DFT results

Compound, Space group, Method, Theoretical energy gap [eV], lab value
fcc Ca, Fm-3m, optB88-vdW, 0.00, "band gap 0 eV (a metal, no gap)"